Simulation summary

| Compound | Space group | Case | Theory | Remark | Result | experiment |
|---|---|---|---|---|---|---|
| A-type Y2O3 | - | +1.8% shear, axes [0001] and [11-20] | r2SCAN+D3(BJ) | - | softest optical mode frequency at q = 0 (negative if unstable) 142.3 cm^-1; relative permittivity εr (electronic contribution, averaged over directions) 4.119; static refractive index n(0) averaged over directions 2.030 | unstrained Y2O3 (Ia-3): electronic permittivity 3.7 (square of refractive index), refractive index 1.92 (average index) |
| rubidium strontium tantalum oxide Rb2SrTa2O7 | I4/mmm | - | r2SCAN | - | modulus of rigidity 53.6 GPa; Young's modulus E 136 GPa; Poisson ratio (ν) 0.27; mass density 6.74 g/cm^3; bulk modulus (K) 87.0 GPa; universal anisotropy index (5G_V/GR + KV/KR − 6) 2.7 | - |
| ordered Cd0.8Mg0.2Se0.2Te0.8 | R3m | - | PBEsol | - | conduction-band effective mass 0.08 m_0 | - |
| barium aluminum sulfide BaAl4S7 | Pmn21 | - | r2SCAN | - | highest linear electro-optical (Pockels) coefficient 2.51 pm/V; (n³r)_max 24.4 pm/V; largest electro-optic n³r normalised to the permittivity along the field 1.68 pm/V | - |
| titanium aluminum carbide Ti6AlC4 | Cmcm | - | r2SCAN | - | CIE L* 74; CIE 1976 a* coordinate 1; color parameter b* 0.00; C* value in CIELAB color space 1 | - |
| Hf2Ni2Rh4B | I4/mmm | - | r2SCAN | - | largest site-resolved magnetic moment 0.18 μ_B; spontaneous magnetization 0.04 T; magnitude of the spin polarization at the Fermi level 63 %; min(E_non-FM) − EFM 4 meV per magnetic atom | - |
| Ba2 Br1 H1 O1 | P3m1 | - | r2SCAN+rVV10 | - | root-mean-square displacement of Ba along one axis at 0 K 0.039 Å; root-mean-square displacement of O along one axis at 0 K 0.067 Å; root-mean-square displacement of H along one axis at 0 K 0.146 Å; root-mean-square displacement of Br along one axis at 0 K 0.051 Å | - |
| thallium strontium neptunium fluoride Tl2SrNpF8 | Pmmm | - | r2SCAN | - | calculated band gap 1.50 eV | - |
| ordered RbMg0.5Zn0.5Cl3 | R-3m | - | r2SCAN+rVV10 | - | electron occupation of the 4p subshell per rubidium atom 6.0; centroid of the occupied Rb 4p PDOS (E_VBM = 0) -8.57 eV; electron occupation of the 3d subshell per zinc atom 10; centroid of the occupied Zn 3d PDOS (E_VBM = 0) -5.02 eV; electron occupation of the 3p subshell per chlorine atom 5.7; centroid of the occupied Cl 3p PDOS (E_VBM = 0) -1.39 eV | - |
| magnesium nickel nitride Mg2NiN2 | C2/m | biaxially strained by +1.5% in the (001) plane | r2SCAN | - | N(E) within ~0.2 eV of EF 0.125 states/eV per atom; energy difference ΔE with respect to the unstrained lattice 4.146 meV atom⁻¹; mean in-plane stress σ∥ (positive = tensile) 3.611 GPa | - |
| bixbyite-type Fe2O3 | - | - | r2SCAN | - | formation enthalpy -1.54 eV atom⁻¹ | Fe2O3 (hematite, R-3c): formation enthalpy -830.5 kJ/mol (298 K) |
| As1 N1 Th1 Zn1 | R-3m | - | r2SCAN | - | average atomic basin volume of thorium from Bader analysis 20.3 Å³; average atomic basin volume of zinc from Bader analysis 14.4 Å³; average atomic basin volume of arsenic from Bader analysis 26.5 Å³; average atomic basin volume of nitrogen from Bader analysis 15.5 Å³ | - |
| Ba3SrY2Sb2O12 | R3 | electrons | HSE06 with spin–orbit coupling | - | peak relaxation-time-normalized power factor at 300 K 7.5 ×10¹⁰ W/(m K² s); peak relaxation-time-normalized power factor at 600 K 23 ×10¹⁰ W/(m K² s); peak relaxation-time-normalized power factor at 900 K 34 ×10¹⁰ W/(m K² s) | - |
| C10H14O2 | Cc | - | HSE06 | - | calculated minimum vertical gap between the valence and conduction bands 6.02 eV; calculated electronic band gap Eg with SOC included 6.02 eV | - |
| Co2ZnPb | Immm | - | HSE06 | doubtful: this method may have relaxed the cell to another structure than the given one | N(E) within ~0.4 eV of EF 0.278 states/eV per atom; DOS spin polarization near EF -8.64 %; highest spin magnetic moment among all atomic sites 1.996 μ_B | - |
| silver beryllium bromide Ag2BeBr4 | I-42m | - | r2SCAN+rVV10 | - | calculated minimum vertical gap between the valence and conduction bands 2.81 eV | - |
| amorphous 46.5ZnO–16.3In2O3–20.9HfO2–16.3GeO2 (mol%) | - | - | r2SCAN+rVV10 | a learned potential made the glass | ρ 6.682 g/cm^3; elastic modulus 101.788 GPa; average coordination number of the cations 5.037; average bond length 2.044 Å; E_form -2.128 eV atom⁻¹ | - |
| scandium hafnium copper silicide ScHf2Cu4Si4 | Immm | - | r2SCAN | - | reflectivity (450 nm) 50 %; reflectivity (550 nm) 49 %; reflectivity (633 nm) 51 %; reflectivity (650 nm) 51 % | - |
| Ba2 N1 O3 Ta1 | Cmcm | - | r2SCAN | - | electron occupation of the 2p subshell per nitrogen atom 4.3; centroid of the occupied N 2p PDOS (E_VBM = 0) -2.22 eV | - |
| thallium cerium uranium oxide Tl2CeUO6 | Fm-3m | - | HSE06 | - | calculated minimum vertical gap between the valence and conduction bands 2.73 eV; calculated electronic band gap Eg with SOC included 2.46 eV; calculated min. direct gap (incl. SOC) 2.46 eV | - |
| alpha-MgSO4 | - | Sc at the Mg position | r2SCAN with HSE06 band edges | - | zero-phonon line energy E_ZPL for capture of a hole by the defect with charge -1 5.18 eV; structural relaxation energy after a defect of charge -1 captures a hole 2.71 eV; mean phonon energy ħω for hole capture at q = -1 51 meV; lower limit on the Huang–Rhys factor for hole capture by a center of charge -1 53.1; classical barrier for nonradiative hole capture in charge state -1 0.56 eV; luminescence band maximum for radiative capture of a hole by the defect with charge -1 2.47 eV | - |
| B1 MgSe | - | - | HSE06 with spin-orbit coupling where it matters, over all directions | - | conduction-band effective mass 0.29 m_0 | - |
| Ca-Sm-Ga compound CaSmGa4 | F-43m | - | r2SCAN with the coupling to phonons | - | γ (r2SCAN) 9.86 mJ/(mol K²) | - |
| aluminum arsenide AlAs | - | uniaxial [110] strain of -3% | r2SCAN | - | total (electronic + ionic) dielectric constant 10.1 | unstrained AlAs (F-43m): static permittivity 10.06 (300 K, derived from the measured refractive index) |
| NaCd(CO3)2 | C2/c | - | HSE06 | - | calculated single-spin-channel band gap 5.87 eV | - |
| manganese gold germanide Mn2AuGe2 | Pmma | - | r2SCAN | - | electron occupation of the 3d subshell per manganese atom 5.7; barycentre of the filled part of the Mn 3d band referenced to the Fermi energy -2.93 eV; electron occupation of the 5d subshell per gold atom 9.6; barycentre of the filled part of the Au 5d band referenced to the Fermi energy -5.15 eV; electron occupation of the 4s subshell per germanium atom 1.6; barycentre of the filled part of the Ge 4s band referenced to the Fermi energy -8.90 eV | - |
| scheelite CaWO4 | - | N at the O position | r2SCAN with HSE06 band edges | - | triple donor level (3+/2+) above Ev 0.83 eV; triple donor level (3+/2+) below Ec 4.86 eV; double donor level (2+/+) above Ev 1.52 eV; double donor level (2+/+) below Ec 4.16 eV; donor level (+/0) above Ev 1.72 eV; donor ionization energy (+/0) 3.96 eV | - |
| bismuth indium rhodium oxide Bi2InRhO6 | P21/c | - | r2SCAN | - | energy above the ground-state hull 45 meV atom⁻¹; atomisation energy per atom 4.23 eV atom⁻¹; mass density 9.24 g/cm^3; ΔHf (incl. SOC) -1.197 eV atom⁻¹ | - |
| C28H20CoN8O12 | C2 | - | r2SCAN+rVV10 | - | energy above the ground-state hull 407 meV atom⁻¹; atomisation energy per atom 5.09 eV atom⁻¹; mass density 1.69 g/cm^3 | - |
| Ta3Nb/amorphous ZrO2 interface | - | - | r2SCAN | a learned potential made the glass | electrode work function (WF) after interface cleavage 3.968 eV; unrelaxed interfacial separation energy per unit area 3.547 J m-2 | - |
| barium niobium tin oxide Ba3Nb2SnO9 | P-3m1 | biaxially strained by -2% in the (10-10) plane | LDA | - | N(E) within ~0.4 eV of EF 0.275 states/eV per atom | - |
| In4Hf3O12 | P1 | - | r2SCAN | - | mass density 8.496 g/cm^3; average nearest-neighbor distance ⟨dNN⟩ 2.077 Å; lattice parameter along the a axis 6.198 Å; b 6.256 Å; lattice parameter c 6.263 Å; average nearest-neighbor distance around Hf (CN = 6) 2.107 Å | - |